Calculated properties

formula & space group & experiment & theory & bulk modulus K [GPa] \\
\hline
Co₂La₆Pd & P3̄1m & - & r²SCAN+rVV10 & 19 \\
Ba₄Sn₁₉Zn₄ & I4̄3m & - & r²SCAN+rVV10 & 47 \\
Ag₄Ge₃MgSr₂ & P4̄m2 & - & r2SCAN & 62 \\
FeGe(OH)6 & P1 & FeGe(OH)6 (tetragonal stottite, P42/n): bulk modulus = 78.4 GPa (single crystal, 300 K, high-pressure single-crystal X-ray diffraction) & r2SCAN & 87 \\
AlBaHSi & P3m1 & - & r2SCAN & 53 \\
rock-salt EuTe & - & bulk modulus = 40 GPa (298 K) & vdW-DF-cx & 39 \\
La₂MgNiO₆ & R3̄ & - & r²SCAN+U & 168 \\
CsHS & I4/m & - & r²SCAN+rVV10 & 18 \\
Mg₂O₃Zn & P3̄m1 & - & rigid-ion Morse (force field) & 175 \\
CaO₃Sr₂ & P3̄m1 & - & PBEsol & 100 \\
Cd4B6O13 & I-43m & - & r2SCAN & 187 \\
rock-salt MgS & Fm-3m & bulk modulus = 78.9 GPa & r2SCAN & 80 \\
Ba6InAl & I4/mmm & - & r2SCAN & 13 \\
AgMgPd₂Sc₄ & R3̄m & - & r2SCAN & 91 \\
GeLuPt₃ & P4mm & - & MACE-MPA-0 (machine-learned potential) & 73 \\
AlIrF6 & R-3 & - & r2SCAN & 55 \\
MgMnPtO6 & P-31c & - & r2SCAN & 202 \\
AuBa₃Zn & P2₁/m & - & r2SCAN & 15 \\
AlGeTe3 & P-31m & - & r²SCAN+rVV10 & 29 \\
BrCdCl₅IrRb & P1 & - & MACE-MPA-0+D3(BJ) (machine-learned potential) & 16 \\
SbSc₂Te & P6₃/mmc & - & r2SCAN & 69 \\
AgF₅Pt & C2/c & - & r2SCAN & 38 \\
BaC₈N₈Pt₂Rb₂ & P4/mmm & - & r2SCAN & 23 \\
CaNSr & C2/m & - & r²SCAN+rVV10 & 32 \\
BiMg₂N & R3̄m & - & r²SCAN+rVV10 & 78 \\
Ca₃O₆W & R3̄ & - & r2SCAN & 119 \\
Ni2In-type GaMnNi & - & bulk modulus = 93.7 GPa (hexagonal, low-pressure, 300 K, synchrotron powder XRD in diamond anvil cell) & r2SCAN & 139 \\
Ti₂Zr₁₃ & P1̄ & - & r2SCAN & 99 \\
MnPt₂ & I4₁/amd & - & r2SCAN & 206 \\
PdRh₂W & Pmmn & - & r2SCAN & 288 \\
KDy(SO₄)₂·H₂O & P2₁/c & - & r2SCAN & 42 \\
Y4PSe3 & Cmmm & - & r2SCAN & 82 \\